Simulation summary

1. CaPd2Sn [P63/mmc]: DFT-r2SCAN mean Bader basin volume V_Bader of Ca 13.5 Å^3, mean Bader basin volume V_Bader of Pd 22.8 Å^3, mean Bader basin volume V_Bader of Sn 23.9 Å^3
2. calcium metaborate [Pbcn]: DFT-r2SCAN distance to the convex hull 22 meV atom⁻¹, cohesive energy 6.60 eV per atom, mass per unit volume 2.71 g/cc; vs experimental value: density = 2.715 g/cm³ (single crystal, X-ray density, X-ray diffraction)
3. LiZnSb [F-43m]: DFT-r2SCAN computed rate of change of the minimum vertical gap with the natural logarithm of volume -5.50 eV, modulus of hydrostatic compression 47.4 GPa
4. Ba2CuNiO4 [C2/m], -3% biaxial strain in the (001) plane, other dimensions held: DFT-HSE06 max. atomic spin moment ms 0.646 Bohr magnetons, E_strained − E_unstrained 21.17 meV atom⁻¹, ⟨σ∥⟩ (tension positive) -7.628 GPa
5. In3Au4Sb [Pmm2]: DFT-r2SCAN imaginary part of the dielectric constant due to interband transitions at 0.5 eV 143, imaginary part of the dielectric constant due to interband transitions at 0.75 eV 99, imaginary part of the dielectric constant due to interband transitions at 1 eV 63, imaginary part of the dielectric constant due to interband transitions at 1.25 eV 45, imaginary part of the dielectric constant due to interband transitions at 1.5 eV 33, imaginary part of the dielectric constant due to interband transitions at 2 eV 20
6. VSrHTeO6 [P2_1/c], (001) facet, terminated by O over O and Sr, from the bulk band edges: DFT-r2SCAN valence band maximum below the vacuum level 7.10 eV
7. Sn2UNaS6 [R3]: r2SCAN+rVV10 hole effective mass mh* in the (001) plane 2.1 m₀, c-axis hole effective mass 1.2 m₀
8. Hg2GeO4 [Fddd], V(O): r2SCAN+rVV10 with HSE06 band edges (remark: further charges may be stable) transition level ε(2+/0) measured from the VBM 1.50 eV, transition level ε(2+/0) measured down from the CBM 0.79 eV
9. ordered MgGe0.5Si0.5O3 [P2_1/c], (010) facet, slab thickness = 5.0 Å: r2SCAN+rVV10 surface energy γ 1.55 J m-2
10. AlY4SiO8N [P2_1/c]: DFT-HSE06 computed band gap 5.24 eV; vs experimental value: band gap = 4.56 eV (powder, 295 K, diffuse reflectance)
11. SnGa2Mg8 [C2/m]: DFT-r2SCAN g(EF) 0.28 per eV per atom
12. Cr4W3V2 [P-3m1]: DFT-r2SCAN magnetization M 0.00 μB/atom
13. H-phase AlTi2C: rMS-RPBEl average volume per atom 14.0 Å³/atom
14. ordered K1.5Na0.5BeH4 [P-3m1]: DFT-HSE06 computed band gap 5.61 eV
15. TlY(SeO4)2 [C2/m]: DFT-r2SCAN distance to the convex hull 0.0 meV atom⁻¹, cohesive energy 4.33 eV per atom, mass per unit volume 4.41 g/cc, formation enthalpy with spin-orbit coupling -1.475 eV per atom
16. NiCaAsN [P4/nmm]: PET-OMat-S (machine-learned potential) (remark: without LO-TO splitting) top zone-centre optical mode 769 cm^-1
17. AlIn2P3 [I-4m2]: PBEsol, with the gap widened to HSE06's ion-clamped dielectric constant (Eg increased to the HSE06 value) 8.8, ε_static (Eg widened to the HSE06 value) 11.5
18. Dy3S2Cl5 [Pnma], at 300 K: DFT-r2SCAN phonon frequency below which 50% of the heat is carried for a grain size of 100 nm 45 cm^-1, phonon frequency below which 90% of the heat is carried for a grain size of 100 nm 144 cm^-1
19. La2Pt3Ge [Fmmm]: DFT-r2SCAN wavelength of the reflectance dip 540 nm, R_min at the reflectivity dip 41 %
20. a-Zr18.18Al18.18O63.64 (at.%), P(Al), arithmetic mean over sites: DFT-HSE06 (remark: this method failed its lab check; a learned potential made the glass; the carrier often lies away from the defect) transition level ε(2+/+) measured from the VBM 4.28 eV, transition level ε(2+/+) measured down from the CBM 0.99 eV, transition level ε(+/0) measured from the VBM 2.97 eV, transition level ε(+/0) measured down from the CBM 2.31 eV
21. CdTe/InSb heterostructure, (110) orientation, at the in-plane lattice constant of In0.75Al0.25Sb: HSE06 with spin–orbit coupling (remark: this method failed a lab check: barrier for electrons) conduction-band edge of InSb above that of CdTe -0.397 eV
22. Cd2Na4Si3O10 [C2/c]: DFT-r2SCAN average Bader charge of Na 0.88 e, average Bader charge of Cd 1.33 e, average Bader charge of Si 3.31 e, average Bader charge of O -1.61 e
23. monoclinic ZrO2 [P21/c], Sr on Zr's site next to interstitial H: DFT-HSE06 metastable transition level ε(0/-) measured from the VBM 0.91 eV, metastable transition level ε(0/-) measured down from the CBM 4.30 eV, metastable transition level ε(2-/3-) measured from the VBM 3.52 eV, metastable transition level ε(2-/3-) measured down from the CBM 1.69 eV
24. RhSiSb [C2/m]: r2SCAN+rVV10 formation enthalpy -0.46 eV per atom